Computed values

At the r²SCAN level, Al2O3 with a CoRh metal gate (remark: a learned potential made the glass; this method failed a lab check: effective work function on HfO₂) shows an effective work function of 4.83 eV.

According to HSE06, Ge7Si [No. 115] (uniaxially strained by -3% along [110]) has a lowest optical phonon at the zone centre (negative if imaginary) of 74.30 cm⁻¹.

At the r²SCAN level, a self-localized hole in Ba2Bi2O7 [No. 74] shows a trapping energy of 0.20 eV, a level above valence band of 0.79 eV and a distortion energy of 0.59 eV.

According to HSE06, an Al atom occupying a Si lattice site in stillwellite-type BLaO5Si [No. 144] (remark: further charges may be stable) has a transition level above valence band (+1/0) of 0.46 eV, a transition level below conduction band (+1/0) of 6.72 eV, a transition level above valence band (0/-1) of 0.67 eV and a transition level below conduction band (0/-1) of 6.51 eV.

According to r²SCAN+rVV10, Cs5AtCl4 [I4/m] has a field gradient Vzz (At) of -7.50 ×10²¹ V/m², a field gradient's asymmetry (At) of 0.00, a field gradient Vzz (Cl) of -0.74 ×10²¹ V/m², a field gradient's asymmetry (Cl) of 0.25, a quadrupole coupling size (Cl) of 1.45 MHz and a highest NQR line (Cl) of 0.735 MHz.

According to r²SCAN+U, gamma-HMnO2 [No. 14] has a net moment of 0.0 μB per atom.

At the r²SCAN level, Rb2PdCl2F4 [I4/mmm] shows an energy above hull of 26 meV/atom, a cohesive energy of 3.31 eV/atom and a density of 3.87 g/cm³.

At the r²SCAN+SOC level, electrons in SrMgH4 [Cmc21] shows a Seebeck coefficient at 600 K (doping 1e+18 per cm³) of -678 μV/K, a Seebeck coefficient at 600 K (doping 1e+19 per cm³) of -480 μV/K, a Seebeck coefficient at 600 K (doping 1e+20 per cm³) of -286 μV/K and a Seebeck coefficient at 600 K (doping 1e+21 per cm³) of -119 μV/K.

According to r²SCAN+rVV10, AmCl6Na2 [No. 136] has an electron density of states mass of 16 m_e, an effective density of conduction states at 300 K of 1.7e+21 per cm³, a distance to the next conduction band of its spin of 0.00 eV, a hole mass of 5.6 m_e, a hole density of states mass of 5.0 m_e and an effective density of valence states at 300 K of 2.8e+20 per cm³.

According to r²SCAN, Ruddlesden–Popper Li2Nb2O7Sr [No. 139] has an elastic constant (C11) of 327 GPa, an elastic constant (C12) of 112 GPa, an elastic constant (C13) of 68.1 GPa, an elastic constant (C33) of 96.7 GPa, an elastic constant (C44) of 73.5 GPa and an elastic constant (C66) of 87.5 GPa.

As measured, ZnGeAs2 (I-42d) has a band gap of 1.15 eV (chalcopyrite, at Γ). According to HSE06, chalcopyrite ZnGeAs2 [I-42d] has a theoretical band gap of 1.0 eV.

According to r²SCAN, sarcopside-type Mg3O8P2 (at a temperature of 600 K) has a frequency below which heat is carried in 100 nm grains (50%) of 100 cm-1 and a frequency below which heat is carried in 100 nm grains (90%) of 243 cm-1.

At the HSE06 level, Mn2SSe2 [No. 166] shows a theoretical band gap of 0.0 eV.

At the r²SCAN+rVV10 level, the TiAlN2 (110) [rock salt (100)]/YF3 (010) interface shows a shortest distance across of 1.92 Å and an interface dipole of 0.180 eV.

According to r²SCAN+rVV10, Fm-3m Ag(110) on Pnma Ca3AsN(100) (remark: this method failed a lab check: work of separation) has a work of separation of 1.37 J/m².

At the r²SCAN level, Y3Pd [Pnma] shows a largest atomic moment of 0.07 μB, a magnetisation of 0.07 T and a size of the spin polarisation at Fermi level of 10 %.

According to PET-OMat-S (machine-learned potential), CoFe6(0001) surface [No. 166] (film 17.0 angstroms in thickness) has a surface energy of 2.7 J/m².

Experimentally, FNa (Fm-3m) has a highest zone-centre phonon of 250.5 cm⁻¹. According to HSEsol, villiaumite (FNa) (remark: without LO-TO splitting) has a top optical phonon of 251 cm⁻¹.

At the vdW-DF3-opt2 level, an Al atom occupying a Si lattice site (3-fold site) in Hf3Ni2Si4 [No. 12] (1 out of 12) shows a density of states within about 0.4 eV of the Fermi level of 0.395 states/eV per atom.

At the r²SCAN+U level, CrO7RbV2 [No. 13] (at a temperature of 300 K) shows a lattice thermal conductivity within one 100 nm grain (a) of 1.1 W/(m K), a lattice thermal conductivity within one 100 nm grain (b) of 3.5 W/(m K) and a lattice thermal conductivity within one 100 nm grain (c) of 4.5 W/(m K).

According to r²SCAN, Fe3Ni2 [No. 123] has a colour CIELAB (L*) of 83, a colour CIELAB (a*) of -2, a colour CIELAB (b*) of 4 and a colour CIELAB (C*) of 4.

At the PBEsol level, Ti3NbMoGe3 [P4mm] shows an energy of formation of -0.3 eV per atom.

At the r²SCAN+SOC level, AlCuSTe [No. 9] shows a undoped Seebeck coefficient (900 K) of -524 μV/K.

At the r²SCAN+rVV10 level, orthorhombic perovskite CaCsI3(010) surface (terminated by CsI over I, from the bulk band edges) shows a surface electron affinity of 1.2 eV.

According to r²SCAN, FrP2Ru2 [No. 38] has a volume of 25 Å³ per atom.

At the r²SCAN level, GaGeLaPt2 [No. 129] shows a field gradient Vzz (La) of 4.58 ×10²¹ V/m², a field gradient's asymmetry (La) of 0.00, a quadrupole coupling size (La) of 22.8 MHz, a highest NQR line (La) of 4.89 MHz, a field gradient Vzz (Ga) of -2.17 ×10²¹ V/m² and a field gradient's asymmetry (Ga) of 0.00.

Experiment gives BaZrO3 (Pm-3m) a volume of 14.73 Å³/atom (diffraction). At the PET-OMAD-S (machine-learned potential) level, BaZrO3 [R-3c] shows a volume of 15 Å³ per atom.

At the r²SCAN level, Ge2SbTi5 [No. 140] shows an absorption of a small sphere in water (400 to 700 nm) of 15 μm²/μm³ and an absorption of a small sphere in water (700 to 1350 nm) of 6.3 μm²/μm³.

When LaO5SiSm (P21/c) is measured, the density is 6.1 g/cm³ (solid solution). At the r²SCAN level, LaO5SiSm [No. 14] shows a density of 5.82 g/cm³ and an energy above competing phases of 11 meV/atom.

At the r²SCAN+U level, Cs2Fe2O9P2 [No. 2] shows a net moment of 0.0 μB per atom.

At the r²SCAN with HSE06 band edges level, PdGa5 on CdSe(10-10) (remark: this method failed its lab check) shows an electron barrier of -0.08 eV and a hole barrier of 1.50 eV.

According to r²SCAN, CaRu2Zn3 [No. 191] has a reflectance (450 nm) of 49 %, a reflectance (550 nm) of 52 %, a reflectance (633 nm) of 55 % and a reflectance (650 nm) of 56 %.